Simulation summary

compound & symmetry & system & measured & theory & remark & calculated band gap [eV] \\
\hline
Al$_3$Sb$_2$As & Cmcm, No. 63 & uniaxially strained by +2.4% along [001], zero transverse strain & - & DFT-HSE06 & - & 0.00 \\
Rb$_4$Sr$_4$AsPBi$_2$ & I4mm, No. 107 & - & - & DFT-HSE06 & - & 1.30 \\
wurtzite lithium bromide & - & pressure: 3 GPa & LiBr (NaCl structure, Fm-3m) at ambient pressure: band gap = 7.6 eV & GW (G₀W₀@PBE) & - & 7.61 \\
HfZrPtSe$_6$ & P3m1, No. 156 & -0.5% (0001) biaxial strain & - & rVV10 & - & 0.00 \\
cubic scandium oxide & - & - & band gap = 5.7 eV & QSGW & - & 7.87 \\
Sc$_2$SI$_2$ & R$\bar{3}$m, No. 166 & - & - & DFT-HSE06 & - & 0.00 \\
TiMoCN & P31m, No. 157 & in the unit cell of HfMoCN & - & DFT-PBEsol & - & 0.00 \\
Nd2Ir7 & R-3m & - & - & DFT-r2SCAN & 4f levels left out & 0.00 \\
BeZr$_4$Ta$_2$Br$_{12}$ & P$\bar{1}$, No. 2 & - & - & DFT-HSE06 & - & 0.99 \\
Sr$_5$Si$_2$N$_6$ & C2/c, No. 15 & - & - & DFT-HSE06 & - & 2.48 \\
HgGa2Cl8 & C2/m & - & - & DFT-HSE06 & - & 4.03 \\
Pb2S5 & P1 & - & - & DFT-HSE06 & - & 1.35 \\
SmY3V4O16 & C222 & - & - & DFT-HSE06 & 4f levels left out & 4.49 \\
Be$_2$CdGe$_5$As$_2$Te$_2$ & P$\bar{4}$m2, No. 115 & - & - & DFT-r2SCAN & - & 0.30 \\
AgSeO₃ & #2 & - & - & LDA+U & doubtful: the gap is so narrow that the bands may be crossed or inverted & 0.06 \\
Sn$_2$H$_3$CPO$_3$Cl$_2$ & P$\bar{1}$, No. 2 & - & - & DFT-HSE06 & - & 4.28 \\
Sr$_3$CaSe$_4$ & Pm$\bar{3}$m, No. 221 & applied [110]–[001] shear of +2.25% & - & HSE06@PBE & - & 3.04 \\
NiNb2O6 & Pbcn & on the r2SCAN+U structure & band gap = 2.2 eV (columbite-type orthorhombic) & DFT-HSE06 & - & 4.15 \\
Pb$_2$SeTe(100) slab & I4$_1$/amd, No. 141 & slab thickness = 6.3 Å & bulk PbSe0.5Te0.5 (alloy, Fm-3m): band gap = 0.3 eV (300 K, optical gap) & DFT-HSE06 & - & 1.68 \\
K3Ta2AsSe11 & Cc & - & - & r2SCAN0 & - & 2.93 \\
MgZrPd$_2$ & Cmmm, No. 65 & - & - & DFT-HSE06 & - & 0.00 \\
Rb2TiBr5Cl & I4mm & - & - & r2SCAN+rVV10 & - & 1.67 \\
NaGaSTe & P$\bar{3}$m1, No. 164 & in the unit cell of InGaSTe & - & HISS+SOC & - & 0.00 \\
AcHgO$_6$I & P312, No. 149 & +3% (10$\bar{1}$0) biaxial strain & - & DFT-HSE06 & - & 2.96 \\
RbNa$_2$Bi(110) slab & Fm$\bar{3}$m, No. 225 & slab thickness = 14.1 Å & - & HISS & - & 0.46 \\
CuZnRhF$_6$ & P4$_2$nm, No. 102 & - & - & DFT-HSE06 & - & 1.28 \\
In$_2$VO$_5$ & Pna2$_1$, No. 33 & - & - & r2SCAN+U & - & 0.78 \\
LiPu$_2$Nb$_3$N$_6$ & C2/m, No. 12 & - & - & DFT-HSE06 & - & 0.00 \\
vanadyl phosphate & P2$_1$/m, No. 11 & - & - & TASK & - & 2.03 \\
IrPt$_2$Cu & R$\bar{3}$m, No. 166 & - & - & DFT-r2SCAN & - & 0.00 \\
Cs2BaSrBr6 & P21/c & - & - & DFT-HSE06 & - & 5.79 \\
Mg$_2$CdZnTe$_4$ & Cm, No. 8 & - & - & r2SCANh & - & 2.36 \\